RhSi3Sr [I4mm] by r²SCAN => formation energy -0.62 eV/atom
Ra2SiZn [P63/mmc] by anisotropic Eliashberg theory in PBEsol => superconducting temperature by anisotropic Eliashberg theory 0.0 K
6H-CdI2 [P3m1], sheet, 4 layers by PBE+D3(BJ) => cleavage energy 0.23 J/m2
Na2CrF4 [P21/c] by r2SCAN+rVV10 => volume 12.4 Å³/atom [experimental value: volume = 12.92 Å³/atom (diffraction)]
As2Cl6O3Zn3 [I-43m] by r2SCAN+rVV10 => volume 23.4 Å³/atom
AcBr6Y [P-6] by r2SCAN+rVV10 => formation energy -2.22 eV/atom
zinc germanium nitride [R-3m] by GGA-PBE => lowest optical phonon at the zone centre (negative if imaginary) 119.1 cm⁻¹
Ag3Au3In2 [P-6m2] by GGA-PBEsol => formation energy -0.12 eV/atom
CoK2O4Sn [I-4] by r2SCAN+U => density 4.04 g/cm³, energy above competing phases 27 meV/atom
Al3Rh [Pm-3m] by r²SCAN => Drude plasma energy (mean over directions) 5.476 eV, resistivity times mean free path, ρλ (mean over directions) 13.37 10⁻¹⁶ Ω m², Poisson's ratio (Hill average) 0.324, longitudinal speed of sound in a polycrystal 6.604 km/s, transverse speed of sound in a polycrystal 3.373 km/s, elastic Debye temperature 464.5 K
B3InMg2 [C2/m] by r²SCAN => calculated band gap 0.00 eV
AsF6K3 [C2/m] by r²SCAN => formation energy -2.65 eV/atom
4H-lead iodide [P63mc] by r2SCAN+rVV10 => calculated band gap 2.59 eV [experimental value: PbI2 (P63mc): band gap = 2.54 eV (nanostructure, 6 nm, 4 K, band-edge exciton photoluminescence peak wavelength)]
AcCaTl2 [Fm-3m] by linear response in PBEsol => electron-phonon coupling λ 0.76
rhodium by GGA-PBEsol => Poisson's ratio (Hill average) 0.255, longitudinal speed of sound in a polycrystal 6.479 km/s, transverse speed of sound in a polycrystal 3.717 km/s, elastic Debye temperature 515.9 K [experimental value: Poisson's ratio = 0.26 (polycrystal, 295 K), longitudinal speed of sound = 6190 m/s, transverse speed of sound = 3.64 km/s, Debye temperature = 480 K (compiled low-temperature limit)]
Rb2AgCuF6 [I4/mmm], no spin by r²SCAN => density 5.03 g/cm³, cohesive energy 3.57 eV/atom, states at Fermi level 0.241 per eV per atom